First-principles data

HSE06 with spin–orbit coupling predicts that AgCuIn₂Te₂Se₂ [C2, monoclinic] has an undoped Seebeck coefficient at 600 K in the density-of-states scattering model of -547 μV/K and an undoped Seebeck coefficient at 900 K in the density-of-states scattering model of -361 μV/K.
DFT-r2SCAN gives hexagonal Ba$_{5}$As$_{3}$O$_{12}$Cl [#176] a maximum phonon frequency of 854 cm^-1, a zone-center wavenumber ν$_{LO}$ of the highest longitudinal mode of 854 cm^-1, a mean vibrational frequency of 313 cm^-1, a Debye temperature Θ$_{D}$ based on the mean phonon frequency ⟨ω⟩ of 601 K, a largest phonon DOS gap of 346 cm^-1 and an energy of zero-point lattice vibrations of 58.3 meV per atom.
DFT-HSE06 gives hexagonal perovskite BaNiO₃ (biaxially strained by -2% in the (0001) plane) a cell length a of 5.531 Å, a lattice parameter c of 4.804 Å, a density of 6.368 g/cm3, a mean nearest-neighbour distance of 2.039 Å, a smallest first-neighbour distance of barium of 2.771 Å and a maximum first-shell bond length around barium of 2.989 Å. In the lab, unstrained BaNiO3 (P63/mmc) shows a = 5.625, c = 4.82 Å (powder X-ray diffraction).
r2SCAN shifted to the HSE06 gap predicts that rhombohedral BiY$_{6}$O$_{12}$ [#148] has a refractive index in the long-wavelength limit of 2.25, an electronic dielectric constant of 5.07, a real refractive index (589 nm) of 2.15, a zero-frequency electronic birefringence Δn(0) of 0.518, a Δn at 589 nm of 0.811 and a photon energy at which the direct absorption coefficient reaches 1 μm⁻¹ of 1.52 eV.
DFT-r2SCAN predicts that Y2GeTaN5 [Cmc21] has an electron effective mass along a of 0.20 m₀, an electron effective mass along c of 0.75 m₀ and an effective mass of electrons along the crystallographic b axis of 1.1 m₀.
r2SCAN+rVV10 with HSE06 band edges predicts that a vacancy on the Te sublattice in orthorhombic NaKTe [#62] (remark: further charges may be stable) has a ZPL position for electron capture by a center of charge +2 of 1.84 eV, a Franck–Condon relaxation energy on electron trapping by the +2 charge state of 0.57 eV, a mean phonon energy of the q → q − 1 electron-capture transition with q = +2 of 16 meV, a Huang–Rhys factor (lower bound) for electron capture in the +2 charge state of 35.5, a classical barrier height E$_{b}$ for radiationless electron capture at defect charge +2 of 0.71 eV and a peak emission energy E$_{em}$ for electron capture at charge +2 (if radiative) of 1.27 eV.
DFT-HSE06 gives Fr2RbPdF6 [I4/mmm] a calculated minimum direct band gap of 2.93 eV.
DFT-r2SCAN predicts that monoclinic SnNa$_{2}$TeO$_{6}$ [#14] has a F$_{vib}$(50 K) of 66 meV per atom, a F$_{vib}$(100 K) of 64 meV per atom, a F$_{vib}$(200 K) of 56 meV per atom, a F$_{vib}$(298 K) of 40 meV per atom, a F$_{vib}$(600 K) of -46 meV per atom and a F$_{vib}$(1000 K) of -215 meV per atom.
r2SCAN+rVV10 with HSE06 band edges predicts that an orthorhombic Sr$_{3}$As$_{4}$(110)/tetragonal Mg$_{2}$NF(001) heterostructure has a VBO (Sr$_{3}$As$_{4}$ relative to Mg$_{2}$NF) of 1.03 eV and a CBO (Sr$_{3}$As$_{4}$ relative to Mg$_{2}$NF) of -1.51 eV.
DFT-HSE06 gives Ge5SSeTe3 [Cm] (+2% biaxial strain in the (001) plane) a softest optical mode frequency at q = 0 (negative if unstable) of 32.41 cm^-1.
r2SCAN+U+rVV10 gives monoclinic FeCoRbCl$_{6}$ [#5] a Co atomic magnetic moment μ(Co) of 2.68 μB and a Fe atomic magnetic moment μ(Fe) of 4.07 μB.
r2SCAN+rVV10 gives orthorhombic ordered Hg$_{0.5}$Zn$_{0.5}$Te [#33] an average vibrational frequency of the mercury atoms of 60 cm^-1, an average vibrational frequency of the zinc atoms of 137 cm^-1 and an average vibrational frequency of the tellurium atoms of 113 cm^-1.